First-principles data

## CdGeN2 in I-42d, at 600 K
r2SCAN results
cubic forces at classical thermal displacements percent of harmonic: 21
four phonon percent of heat carrying phonons scattering: 10
tunnelling percent of conductivity: 2

## MnGa2Se4 in I-4, spins parallel
SOGGA results
largest spin moment on one atom: 4.166 μB
measured: MnGa2Se4 (I-4): ordered moment 4.8 μB (for Mn, neutron powder diffraction at 4.2 and 3 K)

## Sn₃MgCs₂Se₈ in P2₁2₁2₁, no. 19
PBEsol results
lattice constant a: 7.884 Å
lattice constant b: 12.643 Å
lattice constant c: 18.478 Å
measured: a = 7.905, b = 12.766, c = 18.474 Å (293 K, diffraction, on the paper's own axes)

## PdP₂ (palladium diphosphide) in Cmce, no. 64
rev-vdW-DF2 results
volume: 16.5 Å³/atom

## CoGeRuO₆ in P3̄1c, no. 163, for T = 600 K
r²SCAN+U results
remark: metallic, and in good metals electrons carry most of the heat; the lattice part leaves out scattering by electrons, so may be too high
lattice thermal conductivity (a): 4.4 W/(m K)
lattice thermal conductivity (b): 4.4 W/(m K)
lattice thermal conductivity (c): 3.3 W/(m K)

## ZnLi₃ in P4/mmm, no. 123
HSE06 results
remark: doubtful: it relaxed to a cell whose proportions differ from the given one's by over 8%
formation energy: -0.07 eV/atom

## cubic AlAs(110)/monoclinic Ga₂O₃(100)
r²SCAN+rVV10 with HSE06 band edges results
valence offset (film less substrate): 2.89 eV
conduction offset (film less substrate): 0.70 eV

## Ca(BF₄)₂ (calcium tetrafluoroborate) in C2/m, no. 12, conduction electrons
r²SCAN+SOC results
Seebeck coefficient at 300 K (doping 1e+18 per cm³): -457 μV/K
Seebeck coefficient at 300 K (doping 1e+19 per cm³): -263 μV/K
Seebeck coefficient at 300 K (doping 1e+20 per cm³): -99 μV/K
Seebeck coefficient at 300 K (doping 1e+21 per cm³): -22 μV/K

## Li₂GeF₆ (lithium hexafluorogermanate) in P321, no. 150, for T = 300 K
r2SCAN results
lattice thermal conductivity (a): 2.3 W/(m K)
lattice thermal conductivity (b): 2.3 W/(m K)
lattice thermal conductivity (c): 2.2 W/(m K)

## C₂₀H₄₀CoN₄O₁₂ in P1̄, no. 2
r²SCAN+rVV10 results
net magnetic moment: 0.04 μB/atom

## YTaO₄ (yttrium tantalate) in Cmc2₁, no. 36
r2SCAN results
mean electron effective mass: 1.60 m_e

## double perovskite MoMgBa₂O₆, Al on the Mg site, under the most favorable growth conditions for the defect
r²SCAN with HSE06 band edges results
remark: further charges may be stable
formation energy with Fermi level in mid gap: -0.80 eV